Compound; Space group; Case; expt.; Method; Remark; Result
1T'-tantalum ditelluride; -; nanosheet, 2 layers; -; r2SCAN+D3(BJ); -; cleavage energy Ecl 0.50 J m-2
W2RuB2; #71; -; -; r²SCAN; -; ΔHf -0.30 eV/atom
lonsdaleite (C); P63/mmc; -; C (diamond): Debye temperature 2230 K (low temperature limit); PBEsol; -; ΘD (elastic) 2240 K
Co3Ge2Si; #189; -; -; PBEsol; -; "electron-phonon resistivity at 300 K along the direction of highest conductivity 1.98 micro-ohm cm; ratio of the largest to the smallest principal resistivity 25.90; square-wire resistivity ρ (w = 8 nm, T = 300 K) 3.5 micro-ohm cm"
PtPdTi2Ge4; Pm; on the lattice of PtPdNi2Ge4; -; PBE; -; "mean nearest-neighbor separation 2.537 Å; mean distance between the titanium site and the 10 closest atoms 2.697 Å"
Tl2ThF6; #189; -; -; HSE06; -; computed Eg^dir 4.70 eV
IrCu; #187; -; -; r²SCAN; -; "lowest ω_opt(Γ) (< 0 if imaginary) 103.6 cm⁻¹; 300 K lattice-scattering resistivity in the basal plane 19.27 micro-ohm cm; phonon-limited resistivity along the c axis at 300 K 37.60 micro-ohm cm; electron-phonon interaction constant lambda 0.551; electronic MFP λe (T = 300 K) 3.323 nm"
Al4CS4; #36; -; -; r²SCAN; -; "calculated density 2.32 g/cm³; cohesive energy (E_coh) 4.68 eV/atom"
LaMn2B2; #139; double counting: fixed, kelvin: 600; -; PBEsol+DMFT at 600 K with a fixed double counting; -; percentage of magnetic-ion-derived states at the poorer edge of the DMFT gap Eg, reported as 0 if Eg is zero or set by a wide band 0.0 %
12R-BaFeO3; #166; -; -; r2SCAN+U; -; ΔHf -2.20 eV/atom
BPS4 (boron thiophosphate); #82; -; -; PBEsol; -; "hole effective mass mh* harmonically averaged over directions 0.539 m0; Voigt–Reuss–Hill shear modulus 28.18 GPa; modulus of elasticity (Hill average) 68.10 GPa; stiffness matrix element C11 77.95 GPa; stiffness matrix element C12 -2.49 GPa"
CsCl-type TiFe; -; -; C44 74.9 GPa (B2 (CsCl type), ultrasonic resonance and velocity), Debye temperature 529 K (CsCl type, Mossbauer lattice temperature from 78-295 K slope, bare Fe atom mass assumed, 57Fe Mossbauer recoil-free fraction); PBEsol; -; "stiffness matrix element C44 75.88 GPa; νH 0.293; speed of sound (longitudinal, polycrystalline) 7.035 km/s; speed of sound (shear waves, polycrystal) 3.807 km/s; ΘD (elastic) 547.2 K"
BaZrF6; Fm-3m; -; -; PBE; -; total magnetic moment per atom 0.00 μ_B/atom
GaBP2; #156; -; -; PBEsol; -; "lattice constant a 3.487 Å; lattice constant c 5.907 Å; calculated density 3.804 g/cm³; mean nearest-neighbor separation 2.074 Å; smallest first-neighbour distance of gallium 2.247 Å; longest Ga–X distance (X = first-shell neighbor) 2.333 Å"
sphalerite (zinc sulfide); -; -1.5% uniaxial strain along [001]; unstrained ZnS (F-43m): volume 19.78 Å³/atom (diffraction); PET-OMat-S (machine-learned potential); -; mean atomic volume 20.1 Å³/atom
Li4(BH4)Cl3; #185; -; -; HSE06; -; computed Eg^dir 7.54 eV
Be3Cd2Si5P10; #5; -; -; PBE; -; ΔHf -0.27 eV/atom
Zn2Pt3O8; #12; -; -; r2SCAN, from the elastic constants; -; "polycrystalline P-wave velocity VP 4.82 km/s; vt (polycrystal) 2.37 km/s; elastic Debye temperature 335 K"
B1 barium sulfide; -; -; highest zone-centre phonon 150 cm⁻¹ (infrared reflection TO mode); r²SCAN; without LO-TO splitting; highest optical phonon frequency at Γ 146 cm⁻¹
HgSbF3; #160; -; -; rev-vdW-DF2; -; total magnetic moment per atom 0.00 μ_B/atom
Cs2PbCl6 (cesium hexachloroplumbate(IV)); #225; -; -; PBEsol; -; computed band gap Eg 1.32 eV
double perovskite strontium aluminum niobate; -; -; -; r²SCAN; -; mean atomic volume 11.8 Å³/atom
Ca4HfN4; #2; -; -; PBE; -; "calculated density 4.28 g/cm³; decomposition energy ΔEd (compound minus competing phases) -21 meV per atom; cohesive energy (E_coh) 5.05 eV/atom"
(110) MoNi surface; #123; 7.4 Å film; -; PBE; -; DOS near EF (about ±0.2 eV) 1.065 states/eV per atom